The first ionization potential of hydrogen is 13.60 eV.

Helium's first ionization potential is 24.59 eV.

Lithium's first ionization potential is 5.39 eV.

For beryllium, the first ionization potential is 9.32 eV.

The first ionization potential of the boron atom is 8.30 eV.

The element carbon has a first ionization potential of 11.26 eV.

Nitrogen has a first ionization potential of 14.53 eV.

Oxygen's first ionization potential is 13.62 eV.

The first ionization potential of fluorine is 17.42 eV.

The element neon has a first ionization potential of 21.56 eV.